YbMo6S8 (R-3), (10-10) slab
functional: DFT (r2SCAN)
surface energy per unit area: 0.7 J m⁻²

BaPdTeO6 (P312)
functional: DFT (r2SCAN)
remark: signs depend on the cell's orientation
nonlinear optical coefficient d22: 10.9 pm/V

strontium yttrium oxide (Fd-3m), N_O center
functional: r2SCAN with HSE06 band edges
(+1/+2) CTL above the VBM: 1.01 eV
(+1/+2) CTL below the CBM: 4.26 eV
(0/+1) CTL above the VBM: 1.42 eV
donor ionization energy (0/+1): 3.86 eV

ordered SrPd2Sb1.5As0.5 (P-4m2)
functional: hybrid DFT (HSE06)
calculated band gap with SOC: 0.00 eV

Ag5Zn7 (C2/m)
functional: DFT (r2SCAN)
interband ε2 at 3 eV: 9.5
interband ε2 at 5 eV: 3.0

Cs2LaNp3O12 (C2/m)
functional: r2SCAN+U
NN Np–O separation: 1.92 angstrom
NN La–O separation: 2.42 angstrom
NN Cs–O separation: 3.30 angstrom

alpha-tungsten monoboride
functional: BLYP
bulk modulus B: 312 GPa
experiment: bulk modulus 381 GPa (powder, radial X-ray diffraction in a diamond anvil cell to 36 GPa)

Y3Fe2Ge4 (C2/m)
functional: DFT (r2SCAN)
net magnetization: 0.0 μ_B/atom